Measured properties

compound & method & volume of the unit cell [Å³] \\
\hline
C10H10Cl6N2Pd (P-1, Z = 1, 150 K, diffraction) & experiment & 401 \\
Ba2LiReO6 (cubic ordered perovskite, Fm-3m, 40 atoms per cell) & experiment & 535 \\
NaCrSe2 (R-3m, hexagonal axes, 12 atoms per cell, 300 K, diffraction) & experiment & 246 \\
PtS (tetragonal, P42/mmc, 4 atoms per cell) & experiment & 74 \\